* K2Ti2O5 (space group C2/m): derived from HSE06, and from the study of self-trapping (r2SCAN, with the carrier's self-interaction removed), with any spin-orbit correction calculated energy gap, corrected for any spin-orbit coupling, minus the depth of the self-trapped hole (STH) state measured from the VBM 3.22 eV
* tetragonal SnMgCu2Te4 (space group I-4): r2SCAN+rVV10 nearest-neighbour Cu–Te distance 2.56 angstrom, nearest-neighbour Mg–Te distance 2.77 angstrom, nearest-neighbour Sn–Te distance 2.80 angstrom
* CrRu3 (space group Imm2): r2SCAN bulk modulus B 264 GPa
* rhombohedral MgBa2C6O6N6 (space group R-3), Co_Mg: HSE06 (+1/0) defect level above the top of the valence band 0.75 eV, (+1/0) defect level below the bottom of the conduction band 4.95 eV, (0/-1) defect level above the top of the valence band 4.97 eV, (0/-1) defect level below the bottom of the conduction band 0.73 eV
* trigonal Sn2Sc6O (space group P-3m1), (02-21) surface plane: r2SCAN work function φ 3.37 eV
* La3BiO7 (space group Cmcm), (011) surface, ending in O over 2 O: r2SCAN energy of occupied surface states above the valence band maximum 0.17 eV, mean of the two principal surface stresses (tension positive) 1.4 N/m
* Sc2Hf5Tl2Al2C4 (space group P-3m1): r2SCAN+rVV10 mass density 9.76 g/cm3, decomposition energy (negative if stable) 101 meV per atom, cohesive energy of the solid 6.38 eV atom⁻¹, DOS at the Fermi level 0.38 per eV per atom
* chalcopyrite AlAgS2 (space group I-42d), V_Ag, in the growth regime where the defect forms most readily: r2SCAN with HSE06 band edges (remark: further charges may be stable) ΔE_f(q = +1) with the Fermi energy at the VBM 1.52 eV, ΔE_f(q = 0) with the Fermi energy at the VBM 1.01 eV, ΔE_f(q = -1) with the Fermi energy at the VBM 1.48 eV
* orthorhombic Nb2BaNa2O7 (space group Imm2): r2SCAN E_above_hull 30 meV per atom, cohesive energy of the solid 5.90 eV atom⁻¹, mass density 4.89 g/cm3
* Ba4SrPt (space group Cmcm): r2SCAN μ_0M_s 0.008 T, DOS spin polarization at E_F 2 %
* Ti5Ge3 on an O-terminated diamond(001) substrate: r2SCAN interfacial energy per unit area (γ_int) -4.92 J/m^2
* orthorhombic AuAgCa4N (space group Cmcm): r2SCAN Ca 3d projected DOS at the Fermi level (states/eV per Ca atom) 0.26, Ag 4d projected DOS at the Fermi level (states/eV per Ag atom) 0.010, Au 5d projected DOS at the Fermi level (states/eV per Au atom) 0.016, N 2p projected DOS at the Fermi level (states/eV per N atom) 0.11
* trigonal Zn8Se5Te3 (space group P3m1): AK13 CBM effective mass 0.21 m_0
* triclinic InMg2 (space group P-1): r2SCAN stiffness coefficient c44 17.1 GPa, stiffness coefficient c55 19.0 GPa, stiffness coefficient c66 19.4 GPa, stiffness coefficient c14 -4.7 GPa, stiffness coefficient c15 0.6 GPa, stiffness coefficient c16 -0.6 GPa
* gamma-MnS (space group P63mc), at 1.5 GPa: PBEsol (remark: not the ground state) mean atomic volume 20.6 Å³/atom; vs measured: MnS (F-43m) at ambient pressure: volume = 21.95 Å³/atom (diffraction)
* CuF3 (space group C2/m): r2SCAN+D3(BJ) largest single-site spin moment (m_max) 1.204 μB